Calculated properties

cubic perovskite RbMgCl3 (-0.5% biaxial strain in the (110) plane) was studied in DFT-PBEsol, where its atomic volume equals 24.4 Å³/atom. In experiments on unstrained RbMgCl3 (P63/mmc), the volume is 25.54 Å³/atom (diffraction).

Sc4PtIn3 (P4/mmm, no. 123) was studied in DFT-r2SCAN, where its atomic volume equals 21.3 Å³/atom.

Mo2O2I7Br (P1) was studied in DFT (LDA), where its atomic volume equals 27.7 Å³/atom.

A random substitutional alloy of Zn0.743Sn0.257Se (F-43m, no. 216) was studied in DFT-r2SCAN (remark: The cell didn't keep the structure that is given, since its atoms moved up to 1.4 Å from their sites and it was strained by 7%, so its values are those of a distorted form), where its atomic volume equals 25.0 Å³/atom.

CoIn4 (Im-3m, no. 229) was studied in DFT-r2SCAN, where its atomic volume equals 22.9 Å³/atom.

Within r2SCAN+rVV10, C (R-3m, no. 166) (+1% uniaxial strain along [0001]) is found to have an atomic volume of 9.0 Å³/atom. Experimentally, unstrained C (Fd-3m) has a volume of 5.67 Å³/atom (diffraction).

MgGa2GeN4 (I-42m) (-0.5% uniaxial strain along [001]) was studied in DFT-r2SCAN, where its atomic volume equals 11.5 Å³/atom.

Within DFT-r2SCAN, VNb2Mn3 (I4/mmm, no. 139) is found to have an atomic volume of 13.4 Å³/atom.

RbTlCaBr4 (I4mm, no. 107) was studied in r2SCAN+rVV10, where its atomic volume equals 37.0 Å³/atom.

Within DFT-r2SCAN, Rb2BiCu3F12 (R-3m) is found to have an atomic volume of 14.9 Å³/atom.

Within rev-vdW-DF2, V2Te9 (C2/c) is found to have an atomic volume of 30.1 Å³/atom.

Within r2SCAN+rVV10, Ag2MgGeTe4 (I-42m, no. 121) is found to have an atomic volume of 31.4 Å³/atom.